Simulation summary

crystal  symmetry  case  experiment  theory  remark  result
CH3KN2O  Pbca, orthorhombic  -  -  r2SCAN+rVV10  -  electron density-of-states effective mass 0.73 m_0; CB effective density of states at 300 K 1.6e+19 cm⁻³; energy offset of the second conduction band from the first 0.40 eV; mh* 8.1 m_0; effective hole mass for density of states calculations 14 m_0; effective density of states in the valence band at 300 K 1.3e+21 cm⁻³
Mn5Ga2B2  Cmce  (100) surface, ending in Ga over 2 Mn  -  r2SCAN  -  surface energy γ 1.81 J/m2
Hf6WZn5  Cmmm, orthorhombic  -  -  r2SCAN  -  zz component of the W electric-field-gradient tensor in its principal axis system 4.49 ×10²¹ V/m²; quadrupole asymmetry parameter for tungsten 0.73
Mg5AgAu2In2  P4/mbm, tetragonal  -  -  r2SCAN  -  imaginary part of the interband dielectric function at 3 eV 4.4; imaginary part of the interband dielectric function at 5 eV 1.7
Ti5ZnAl2  I4/mmm, tetragonal  -  -  r2SCAN  -  C_abs/V of a small sphere in water (400–700 nm) 15 μm²/μm³; C_abs/V of a small sphere in water (700–1350 nm) 4.6 μm²/μm³
CsPaSe2  P2_1/m, monoclinic  -  -  r2SCAN+rVV10  -  V/N 32.1 Å³/atom
KErP2S7  P2_1/c, monoclinic  -  -  HSE06  4f levels left out  computed band gap Eg 3.74 eV
α-La2S3  -  substitutional Ca impurity at the La site, site 4c at 0.14 0.25 0.2, in the growth that favours it most  -  r2SCAN+rVV10 with HSE06 band edges  further charges may be stable  ΔHf (EF = E_VBM + Eg/2) 0.87 eV
Cs2CePmSe4  P2/m, monoclinic  -  -  r2SCAN+rVV10 shifted to the HSE06 gap  4f levels left out  computed E_onset − Eg 0.28 eV; direct absorption onset at α = 10 μm⁻¹ 4.69 eV; α_direct at λ = 589 nm 0.00 per μm; theoretical maximum power conversion efficiency of a 0.5 μm thick solar cell from direct absorption 3.2 %
In(SeO4)(OH)  P212121  -  -  HSE06+D3  -  E_f -1.09 eV/atom
Ba3Ti3O6(BO3)2  P-62m  electrons  -  r2SCAN + spin-orbit coupling  -  Seebeck coefficient S at T = 900 K and doping concentration 1e+18 cm⁻³ -687 μV K⁻¹; Seebeck coefficient S at T = 900 K and doping concentration 1e+19 cm⁻³ -488 μV K⁻¹; Seebeck coefficient S at T = 900 K and doping concentration 1e+20 cm⁻³ -292 μV K⁻¹; Seebeck coefficient S at T = 900 K and doping concentration 1e+21 cm⁻³ -101 μV K⁻¹
C17H12Cl2FeO  P-1, triclinic  -  -  r2SCAN+rVV10  -  electron density-of-states effective mass 9.3 m_0; CB effective density of states at 300 K 7.2e+20 cm⁻³; energy offset of the second conduction band from the first 0.18 eV; effective hole mass for density of states calculations 25 m_0; effective density of states in the valence band at 300 K 3.2e+21 cm⁻³; energy spacing of the two uppermost valence bands 0.00 eV
KCoNp2S4  Cmcm, orthorhombic  Np-237 Mossbauer data  -  r2SCAN  -  δIS (Np, rel. to NpAl2) 24 mm/s
Rb2PtF4  P4/mmm, tetragonal  -  -  r2SCAN  -  avg. Bader vol. (Rb) 24.7 Å3; avg. Bader vol. (Pt) 20.9 Å3; avg. Bader vol. (F) 15.5 Å3
SrMg2GeSi  I4mm, tetragonal  -  -  r2SCAN  -  avg. Bader vol. (Sr) 20.4 Å3; avg. Bader vol. (Mg) 7.2 Å3; avg. Bader vol. (Ge) 40.0 Å3; avg. Bader vol. (Si) 39.8 Å3
CsKBa2I6  R3, rhombohedral  -  -  r2SCAN+rVV10  -  V/N 53.6 Å³/atom
PbMgIn2I6  R3, rhombohedral  -  -  r2SCAN+rVV10  -  formation energy relative to the convex hull 79 meV per atom; E_coh 2.61 eV/atom; density 4.97 g cm⁻³; E_form (SOC) -0.678 eV/atom
Sr5YS6  C2/m, monoclinic  -  -  r2SCAN+rVV10  -  elastic constant C44 52.2 GPa; elastic constant C55 51.9 GPa; elastic constant C66 40.9 GPa; elastic constant C15 -15.5 GPa; elastic constant C25 16.4 GPa; elastic constant C35 0.2 GPa
HfTiO4  P-1, triclinic  Ti vacancy  -  HSE06  -  E(4−/2−) - E_VBM 2.27 eV; E_CBM - E(4−/2−) 2.68 eV
CdAlBr4  P-1, triclinic  -  -  r2SCAN+rVV10  -  E_exf per unit area 11.2 meV Å⁻²; exfoliation energy per atom 37 meV per atom; monolayer ionization energy 6.43 eV; electron affinity of an isolated layer 3.16 eV
Hf3NiRh2InAl2  Amm2, orthorhombic  -  -  r2SCAN  -  D(EF) with spin-orbit interaction 0.46 per eV per atom
Ba5As2OS  Cmc2_1, orthorhombic  -  -  r2SCAN+rVV10  -  Ba 5p PDOS per atom integrated over occupied states 5.9; band center ε_5p − E_VBM of occupied Ba states -13.33 eV; As 4s PDOS per atom integrated over occupied states 1.8; band center ε_4s − E_VBM of occupied As states -8.98 eV; As 4p PDOS per atom integrated over occupied states 4.9; band center ε_4p − E_VBM of occupied As states -1.00 eV
TaW2Ti  Imm2, orthorhombic  -  -  HSEsol  -  computed band gap Eg 0.00 eV
Ga2Te5  I4/m  -  Ga2Te5 (I4/m): smallest direct gap = 1.36 eV (film, optical absorption corrected for scattering)  HSE06  -  computed band gap Eg 1.52 eV
BaAu2Ga2  I4/mmm  -  -  WC  -  computed band gap Eg 0.00 eV
cubic BaZrO3  -  -  highest zone-centre phonon = 516 cm⁻¹ (cubic perovskite, single crystal, infrared reflectivity with Kramers-Kronig analysis)  HSEsol  without LO-TO splitting  top zone-centre optical mode 519 cm⁻¹
FeBO3  Pnma, orthorhombic  at 300 K  -  r2SCAN+U  -  50% thermal conductivity accumulation frequency 99 cm⁻¹; 90% thermal conductivity accumulation frequency 232 cm⁻¹
(010)-oriented fergusonite LuNbO4 surface  C2/c, monoclinic  16.2 Å film  -  rev-vdW-DF2  -  surface electron affinity 4.04 eV
Cr(Se2O5)(HSeO3)  P2_1/c, monoclinic  -  -  HSE06  -  largest sphere-integrated Cr moment magnitude 2.45 Bohr magnetons
CaSc2Zn3  P4/mmm, tetragonal  -  -  r2SCAN  -  reflectance trough wavelength 600 nm; R_min at the reflectivity dip 45 %
alpha-Al2O3  R-3c  C on O's site next to Si on Al's site  -  r2SCAN  -  complex binding energy (C_{O}^{••} + Si_{Al}^{•} → (C_{O}–Si_{Al})^{•••}, positive if bound) -0.14 eV; complex binding energy (C_{O}^{•} + Si_{Al}^{•} → (C_{O}–Si_{Al})^{••}, positive if bound) 0.46 eV; complex binding energy (C_{O}^{×} + Si_{Al}^{•} → (C_{O}–Si_{Al})^{•}, positive if bound) 0.84 eV; complex binding energy (C_{O}′ + Si_{Al}^{•} → (C_{O}–Si_{Al})^{×}, positive if bound) 1.52 eV; complex binding energy (C_{O}′′ + Si_{Al}^{•} → (C_{O}–Si_{Al})′, positive if bound) 2.22 eV; complex binding energy (C_{O}′′ + Si_{Al}′ → (C_{O}–Si_{Al})′′′, positive if bound) 1.17 eV
YBa2Ag3O6  P4/mmm, tetragonal  at 4 GPa  -  r2SCAN  -  computed band gap Eg 0.00 eV